{"formula": "BaCaMg", "sg": "I4mm", "xc": "PET-OMAD-S (machine-learned potential)", "lowest optical phonon frequency at Γ (imaginary shown as negative) [1/cm]": 83.78}
{"formula": "Co2NiSi3P6", "sg": "C2", "case": "(010) biaxial strain, ε = -2.4%", "xc": "SevenNet-0 (machine-learned potential)", "remark": "doubtful: it relaxed to a cell whose proportions differ from the given one's by over 8%", "lowest optical phonon frequency at Γ (imaginary shown as negative) [1/cm]": -55.82}
{"formula": "Ag2CaSnS4", "sg": "I-42m", "xc": "GGA-PBEsol", "lowest optical phonon frequency at Γ (imaginary shown as negative) [1/cm]": 33.79}
{"formula": "2H-WS2", "sg": "P6_3/mmc", "experiment": "thermal conductivity 53 W/(m K) (bilayer), thermal conductivity 124 W/(m K) (in the basal plane, 295 K), thermal conductivity 1.7 W/(m K) (along c, 295 K)", "xc": "rev-vdW-DF2", "lowest optical phonon frequency at Γ (imaginary shown as negative) [1/cm]": 26.43, "lattice thermal conductivity at 300 K, averaged over x, y and z [W/m·K]": 125.8, "κL (⊥ c, 300 K) [W/m·K]": 187.2, "lattice contribution to the c-axis thermal conductivity at 300 K [W/m·K]": 3.112, "average κL at 300 K (isotopically pure) [W/m·K]": 176.8}
{"formula": "hexagonal WC", "xc": "MACE-MPA-0 (machine-learned potential)", "lowest optical phonon frequency at Γ (imaginary shown as negative) [1/cm]": 579.0}
{"formula": "Co2HfSi2", "sg": "I4/mmm", "case": "(110) biaxial strain, ε = -1%", "xc": "r²SCAN", "lowest optical phonon frequency at Γ (imaginary shown as negative) [1/cm]": 141.5}
{"formula": "Ag6AsPS8", "sg": "Pm", "case": "-0.8% uniaxial deformation along [100]", "xc": "GGA-PBEsol", "lowest optical phonon frequency at Γ (imaginary shown as negative) [1/cm]": 27.07}
{"formula": "Rb4Br2IClF4", "sg": "Amm2", "xc": "r²SCAN", "lowest optical phonon frequency at Γ (imaginary shown as negative) [1/cm]": 38.63, "ε∞ (isotropic average)": 2.644, "zero-frequency electronic refractive index (directional average)": 1.626}
{"formula": "MgFePt2", "sg": "P4/mmm", "case": "-0.5% biaxial strain in the (001) plane", "xc": "r²SCAN", "lowest optical phonon frequency at Γ (imaginary shown as negative) [1/cm]": 78.52}
{"formula": "Pt3S4Se2", "sg": "P3m1", "xc": "r2SCAN+rVV10", "lowest optical phonon frequency at Γ (imaginary shown as negative) [1/cm]": 26.63}
{"formula": "LaLiZn2Al", "sg": "Imm2", "xc": "GGA-PBEsol", "lowest optical phonon frequency at Γ (imaginary shown as negative) [1/cm]": 46.92}